In experiments on C22H18 (P-1), the volume is 9.33 Å³/atom (150 K, diffraction).
Q: What does r2SCAN+rVV10 give for C22H18 (#2)?
A: The cell volume per atom is 9 Å³ per atom.